Simulation summary

At the r²SCAN level, AlIr2TaSr in I-4m2, #119 shows a field gradient Vzz (Sr) of 4.49 ×10²¹ V/m², a field gradient's asymmetry (Sr) of 0.00, a quadrupole coupling size (Sr) of 33.1 MHz, a highest NQR line (Sr) of 5.51 MHz, a field gradient Vzz (Ta) of 8.74 ×10²¹ V/m² and a field gradient's asymmetry (Ta) of 0.00. At the HSE06 level, Mn3Ca2O8 in C2/m, #12 shows a volume of 11.4 Å³/atom. As measured, it has a volume of 11.53 Å³/atom (diffraction). According to r²SCAN, the (010) surface plane of FeHo2C4 in Ibam, #72 (top layer Ho, then C) has a tensile surface stress averaged over directions of 2.2 N/m. According to r2SCAN+rVV10, AuInSb2 in P2/m has a calculated band gap of 0.00 eV. According to r²SCAN, Ta2Mg3N4 in P21/m, #11 (no spin) has a volume of 11.5 Å³/atom. At the r2SCAN+rVV10 level, Sr6Ge2ON in P21/c, #14 shows a states at the Fermi level of 0.59 per eV per atom. According to r²SCAN, IrCoY2B2N2 in P-4m2, #115 has an absorption of a small sphere in water (400 to 700 nm) of 17 μm²/μm³ and an absorption of a small sphere in water (700 to 1350 nm) of 6.9 μm²/μm³. At the HSE06 level, a Cu vacancy in Ga2CuAgSe4 in I-4, #82 shows a transition level above valence band (0/-1) of 0.05 eV and a transition level below conduction band (0/-1) of 1.26 eV. At the r²SCAN level, a neutral P vacancy in Ni3P in Pnma, #62 (P-rich) shows a unrelaxed formation energy of 3.57 eV and a change of net moment of 0.0 μB. At the r²SCAN level, Heusler TiRu2Ga in Fm-3m shows a volume of 13.9 Å³/atom. At the HSE06 level, BiHgRbBr3Cl3 in P1, #1 shows a calculated band gap of 3.76 eV. According to r2SCAN with HSE06 band edges, a Na vacancy in Na2LiN3H6 in P42/m, #84 (site 2a at 0 0 0) (remark: further charges may be stable) has a transition level above valence band (0/-1) of 1.33 eV and a transition level below conduction band (0/-1) of 2.66 eV. At the r2SCAN+U+rVV10 level, InNiCsCl6 in P312, #149 shows an energy above hull of 42 meV/atom and a density of 3.14 g/cm³. According to r2SCAN+rVV10, Fe3Al2Si4(001) [Cmcm] on MoS2(0001) [R3m] (remark: this method failed a lab check: work of separation) has a work of separation of 1.38 J/m². At the r²SCAN level, AuGaSb in P-1 shows a nearest neighbours (Ga–Ga) of 2.53 Å, a nearest neighbours (Au–Ga) of 2.61 Å and a nearest neighbours (Au–Sb) of 2.72 Å. According to r²SCAN, the (151) surface of TiNb4In in Cmmm has a surface energy of 2.14 J/m2. At the HSE06 level, C12H18Mn3N4O18 in P-1 shows a sizes of the largest moments within atomic spheres (Mn) of 4.24 μB. According to r2SCAN+rVV10, ThBiTe in P4/nmm, #129 has a plasma frequency of 4.32 eV, a rms Fermi velocity of 7.12 ×10⁵ m/s, a resistivity times mean free path of 21.0 ×10⁻¹⁶ Ω m², a lowest plasma frequency of 1.28 eV, a highest plasma frequency of 5.22 eV and a resistivity times mean free path along best axis of 15.0 ×10⁻¹⁶ Ω m². At the r²SCAN level, Os2MnZr3 in P-3m1, #164 shows a magnetic moment of 0.00 μB/atom. According to HSE06, KAl2(PO4)2F·4H2O in Pba2, #32 has a calculated band gap of 7.05 eV. According to r2SCAN+rVV10, Ti2AlN(0001) [P63/mmc] on Dy2O2Te(103) [I4/mmm] has a shortest distance across of 2.11 Å and an interface dipole of 2.00 eV. At the r²SCAN level, Cu2PdSrSi in Imm2, #44 shows a nearest neighbours (Cu–Si) of 2.38 Å, a nearest neighbours (Pd–Si) of 2.41 Å and a nearest neighbours (Sr–Cu) of 3.17 Å. According to r2SCAN with HSE06 band edges, O on the F site in rhombohedral DyOF has an emission width at 300 K (electron capture at charge 0) of 0.70 eV. According to r2SCAN+U, Fe4Y3GdO12 in Pm, #6 has a site moments (Gd) of 6.85 μB. According to PET-MAD-S 1.6 (machine-learned potential), Al3GaInN5 in R3m, #160 has a volume of 11.6 Å³/atom. At the r2SCAN + spin-orbit coupling level, holes in GaScO3 in C2/c, #15 shows a Seebeck coefficient at 300 K (doping 1e+18 per cm³) of 641 μV/K, a Seebeck coefficient at 300 K (doping 1e+19 per cm³) of 443 μV/K, a Seebeck coefficient at 300 K (doping 1e+20 per cm³) of 251 μV/K and a Seebeck coefficient at 300 K (doping 1e+21 per cm³) of 98 μV/K. At the HSE06 level, NiTeO3 in Pnma shows a magnetic moment of 0.00 μB/atom. According to r²SCAN, GaCaBaGe in Amm2, #38 has a wavelength (dip in reflectance) of 440 nm and a reflectance (dip in reflectance) of 38 %. According to r²SCAN, Ga3ScZn2O8 in R-3m, #166 has a lowest optical phonon at the zone centre (negative if imaginary) of 122.2 cm⁻¹, a mean electronic relative permittivity of 3.962, a long-wavelength refractive index (mean over directions) of 1.990 and a birefringence (extraordinary less ordinary index) of 0.035. According to r²SCAN, GaMg2 in P-62c, #190 has a width of hyperbolic range of 0.00 eV and a mean interband ε2 from 800 to 2500 nm of 62. According to r²SCAN, Sn7Au5 in C2/m, #12 has a formation energy of -0.05 eV/atom. At the PBEsol level, Ge3Sn8C in P3m1 (+3% biaxial strain in the (0001) plane) shows a density of states within about 0.4 eV of the Fermi level of 0.197 states/eV per atom, an energy relative to the unstrained cell of 14.26 meV/atom and a mean in-plane stress, positive in tension of 2.641 GPa.